Formula; Space group; Case; experiment; Theory; Remark; Result
CaRu₂Si₂; I4/mmm; -; -; r2SCAN; -; "C11 252 GPa; C12 97.6 GPa; C13 75.4 GPa; C33 162 GPa; C44 65.5 GPa; C66 111 GPa"
CePt2Sn2; P4/nmm; -; CePt2Sn2 (phase not stated): band gap 0 eV (a metal, no gap); HSE06; -; computed band gap 0.0 eV
Sr6AsP2Cl3; C2/m; -; -; r2SCAN+rVV10; -; "energy above the hull (EAH) 16 meV/atom; E_coh 4.13 eV per atom; calculated density 3.56 g/cm3"
AlSiPN₄; P2₁/m; -; -; DD-r2SCANH; -; computed band gap 4.9 eV
HfSeTe; -; sheet; -; r2SCAN; -; EA 4.8 eV
V₃C; Pmmn; -; -; r2SCAN; -; bulk resistivity times mean free path along the axis where the product is largest 21.5 ×10⁻¹⁶ Ω m²
amorphous Ta33Nb30Ti25Ga12 oxide; -; -; -; r2SCAN+rVV10; a learned potential made the glass; "Cahill-Pohl minimum thermal conductivity at room temperature 0.84 W/(m·K); Cahill–Pohl κ_min in the high-temperature limit 0.92 W/(m·K); longitudinal sound velocity v_l 4.59 km/s; transverse speed of sound 2.46 km/s"
Dy₂MoO₅; P2/m; -; -; HSE06; 4f levels left out; computed band gap 1.6 eV
Pt2Ga2Al; P-3m1; -; -; r2SCAN; metallic, and in good metals electrons carry most of the heat; "carrier thermal conductivity at room temperature according to the Wiedemann–Franz law 82 W/(m·K); Pugh's ratio B/G 2.70; longitudinal speed of sound 4.60 km/s; transverse elastic wave velocity v_t 2.29 km/s; Debye velocity 2.57 km/s; θ_Debye 303 K; κ_L,min 0.80 W/(m·K)"
MgTaIrZn; F4̄3m; -; -; SevenNet-0 (machine-learned potential); -; lowest optical phonon frequency at Γ (imaginary shown as negative) 45.56 1/cm
Ca2RuRhGe2; P-4m2; -; -; PET-OMat-S (machine-learned potential); -; lowest optical phonon frequency at Γ (imaginary shown as negative) 130.2 1/cm
YPdCd; P6̄2m; -; a = 7.56 Å (Guinier powder X-ray diffraction); r2SCAN; -; "calculated density 7.881 g/cm3; mean nearest-neighbour (NN) spacing 2.872 Å; lattice parameter along the a axis 7.644 Å; lattice parameter c 3.844 Å; ⟨d_NN⟩ (Cd site, 4-fold coordination) 2.817 Å"
technetium(III) chloride; R3̄m; -; -; HSE06; -; computed smallest valence-to-conduction band separation at the same k-point 1.71 eV
CoScTe; F-43m; -; -; r2SCAN; -; effective mass of electrons 1.00 m_0
Cd4HgSTe4; R3m; -; -; HSE06; -; computed band gap 0.7 eV
VWSe₂S₂; P6̄m2; -; -; r2SCAN+U+rVV10 and HSE06; -; highest LO frequency of the IR-active modes 428 1/cm
barium platinate; Cmcm; -; -; r2SCAN; -; volume 14 Å³/atom
SrRu₂Al₉; P6/mmm; -; -; r2SCAN; -; "ε_2^inter(3 eV) 18; ε_2^inter(5 eV) 8.6"
Sc₅Ni; C2/m; -; -; BLYP; doubtful: it includes the strain energy of another functional's geometry; E_f -0.2 eV per atom
InSBr; P21/c; -; -; r2SCAN+rVV10; -; "in-plane electron effective mass 0.41 m_0; electron density-of-states effective mass 0.46 m_0; CB effective density of states at room temperature 7.8e+18 per cm³; splitting between the lowest and second-lowest conduction bands 0.00 eV; m_h 1.9 m_0; hole eff. mass (in-plane) 3.6 m_0"
LiYCl₄; C2/m; +2% [010] uniaxial strain; -; HSE06+D3; -; "computed smallest direct gap 5.410 eV; E_strain 1.313 meV/atom; σ (uniaxial, tension positive) 0.924 GPa"
MgSnAsP; I2₁2₁2₁; Eu at the Mg position (Eu_Mg), in the growth limit that most favours this defect; -; r2SCAN+rVV10 with HSE06 band edges; -; E_form (E_F at midgap) 1.72 eV
NbNi₂Ru; P4/mmm; -; -; r2SCAN; -; logarithmic volume derivative of the magnetic moment 4.36
PdGa on Ge(001); -; -; -; r2SCAN with HSE06 band edges; this method failed its lab check; "Φ_Bn 0.64 eV; Φ_Bp 0.02 eV"